formula; symmetry; case; functional; result; lab value
La3B2N4; Immm; -; r²SCAN; electronic DOS in a window of about ±0.4 eV centered on the Fermi energy 0.134 states/eV per atom; -
K3GaTe3; P2_1/c, #14; -; r²SCAN+rVV10; "∂Eg/∂p -42.6 meV/GPa; calculated band gap volume deformation potential 0.60 eV; calculated logarithmic volume derivative of the minimum direct bandgap 1.94 eV; bulk modulus 14.1 GPa"; -
GaAl2P2Sb; Cm; (010) surface, 8.0 Å film; HSE12s+SOC; calculated E_gap 1.72 eV; -
Co2(SeO3)Cl2; P2_1/m, #11; -; r²SCAN+U+rVV10; electron effective mass 19.00 m_e; -
Ni3C; P6322; -; r²SCAN; formation energy 0.05 eV atom⁻¹; Ni3C (R-3c): formation enthalpy 9.2 kcal/mol (298 K)
ordered Zr0.25Ti0.75N; Pm-3m, #221; -; r²SCAN; "ε1 at 633 nm -8.6; Im(ε) at 633 nm 2.1"; -
Ag4SiTe5; I4, #79; -; r²SCAN+rVV10; DOS at the Fermi level 0.35 per eV per atom; -
yttrium orthoborate (YBO3); Cmcm, #63; -; a calculation of Ce³⁺'s light (PBEsol ΔSCF and a learned potential's force constants); Ce³⁺ emission bandwidth at 300 K (each of the two bands) 158 meV; -
Y3In3TiSe8; R-3m, #166; -; r²SCAN+rVV10; "elastic constant C11 80.6 GPa; elastic constant C12 19.2 GPa; elastic constant C13 17.9 GPa; elastic constant C33 57.9 GPa; elastic constant C44 25.6 GPa; elastic constant C14 -9.0 GPa"; -
α-quartz GeO2; P3121; -; r²SCAN; "density 4.26 g/cm^3; cohesion energy 4.95 eV atom⁻¹"; density 4.25 g/cm³ (hexagonal, 298 K), cohesive energy 4.9094 eV per atom (hexagonal, 0 K)
carbon (C); -; interstitial Be diffusion, diamond-cubic, charge state +2; HSE; energy barrier for migration in three dimensions 1.41 eV; -
Ac2O2(CN2); P-3m1, #164; -; r²SCAN; "energy above the convex hull 0.0 meV/atom; cohesion energy 6.57 eV atom⁻¹; density 6.81 g/cm^3; SOC-corrected formation energy -2.287 eV atom⁻¹"; -